| compound | symmetry | theory | remark | result | experiment |
|---|---|---|---|---|---|
| MnIr₄Al₅ | P4/mmm | r2SCAN | - | electrons per atom (filled shells, Mn 3d) 5.9; band centre from the Fermi level (filled shells, Mn 3d) -2.29 eV; electrons per atom (filled shells, Ir 5d) 8.2; band centre from the Fermi level (filled shells, Ir 5d) -3.86 eV; electrons per atom (filled shells, Al 3p) 2.2; band centre from the Fermi level (filled shells, Al 3p) -5.06 eV | - |
| CrTi₃S₆ | P3̄1c | r2SCAN | - | elastic constant (C11) 160 GPa; elastic constant (C12) 33.4 GPa; elastic constant (C13) 27.7 GPa; elastic constant (C33) 101 GPa; elastic constant (C44) 51.2 GPa; elastic constant (C15) 4.1 GPa | - |
| ZrTiAg | I4mm | r2SCAN | - | shear modulus 46.5 GPa; Young's modulus 123 GPa; Poisson ratio 0.32; density 7.14 g/cm³; hydrostatic bulk modulus 113 GPa; universal anisotropy index 0.96 | - |
| AgAsS₂ | Pnma | HSE06+D3 | - | volume 20.5 Å³/atom | AgAsS2 (R-3): volume = 21.44 Å³/atom (diffraction) |
| Pt₂ZnGa | P4/mmm | r2SCAN | - | states at Fermi level with spin-orbit coupling 0.21 per eV per atom | - |
| TiMnIr₆ | P4/mmm | r2SCAN | - | states at Fermi level with spin-orbit coupling 0.84 per eV per atom; cohesive energy with spin-orbit coupling 6.28 eV/atom | - |
| Ta₂MoCo | P4/mmm | r2SCAN | - | volume 15.6 Å³/atom | - |
| CsNaCuAs | P21/m | r2SCAN+rVV10 | - | formation energy -0.42 eV/atom | - |
| SrCrF₆ | C2/m | GW (G0W0@r2SCAN) | - | calculated least direct gap 3.24 eV; calculated band gap with spin-orbit coupling 3.23 eV; distance between the two spins' valence tops 1.99 eV; distance between the two spins' conduction bottoms 1.39 eV; quasiparticle weight at valence top 0.71; quasiparticle weight at conduction bottom 0.70 | - |
| UNiGa5 | P4/mmm | r2SCAN | not the ground state; doubtful | lowest optical phonon at the zone centre (negative if imaginary) 91.56 cm⁻¹ | - |
| BaFe2Se4 | I4/m | r2SCAN+SOC | - | magnetic anisotropy constant -0.38 MJ/m³; magnetic anisotropy energy -0.22 meV per magnetic atom | - |
| In₂AlBi₃ | Cm | r2SCAN | without LO-TO splitting | highest zone-center phonon frequency 195 cm-1 | - |